Calculated properties

Task: estimate the r2SCAN with HSE06 band edges result for Ho on Ca's site in Ca2SiB2O7 (space group P-421m) (in the growth that favours it most) (remark: further charges may be stable).
Answer: E_form (EF at midgap) 0.02 eV

Task: estimate the r2SCAN result for orthorhombic AuLaSi2 (space group Cmcm, No. 63).
Answer: imaginary part of the dielectric constant due to interband transitions at 3 eV 14 and imaginary part of the dielectric constant due to interband transitions at 5 eV 7.2

Q: What does r2SCAN give for VCuAu (space group P4/nmm)?
A: The magnetic moment is 0.0 μ_B/atom.

Task: estimate the r2SCAN result for Pm2Be2GeO7 (space group P-421m).
Answer: energy offset between the first and second valence bands 0.00 eV

Q: What does MACE-MPA-0 (a learned potential that was trained on PBE), at its own relaxed structure and not DFT's give for B2 CoHf?
A: The formation energy from the elements is -0.4 eV/atom.
In the lab, CoHf (Pm-3m) shows a formation enthalpy of -85.7 kJ/mol (by direct synthesis calorimetry).

Task: estimate the r2SCAN+rVV10 with HSE06 band edges result for the platinum(100)/barium sulfide (100) interface (remark: this method failed a lab check: a barrier's change between two metals on one substrate).
Answer: n-type barrier height 1.19 eV and p-type barrier height 1.88 eV

Task: estimate the r2SCAN result for trigonal GeIrO6Sr (space group P312, No. 149).
Answer: formation energy from the elements -1.7 eV/atom

Task: estimate the r2SCAN result for orthorhombic B2Ni4Ta (space group Cmmm, No. 65).
Answer: ε′(633 nm) -8.8 and imaginary part of the dielectric function at 633 nm 23

Task: estimate the r2SCAN result for tetragonal CuLa2Ni3P4 (space group P-4m2, No. 115).
Answer: calculated electronic band gap 0.0 eV

Q: What does HSE06 give for Mn2Rh2Co2AlGa (space group P-4m2) (1 + 1 superlattice)?
A: The density of states N(E) averaged over approximately EF ± 0.4 eV is 0.387 states/eV per atom, the spin polarisation in the vicinity of the Fermi level is -43.26 % and the maximum site-projected spin moment is 3.913 Bohr magnetons.

Task: estimate the r2SCAN+rVV10 with HSE06 band edges result for the dinickel silicide (001)/K3OI(100) interface (remark: this method failed a lab check: a barrier's change between two metals on one substrate).
Answer: n-type barrier height -0.110 eV and p-type barrier height 2.47 eV

Task: estimate the HSE06 result for rhombohedral F3Pd (space group R-3c, No. 167).
Answer: calculated electronic band gap 0.0 eV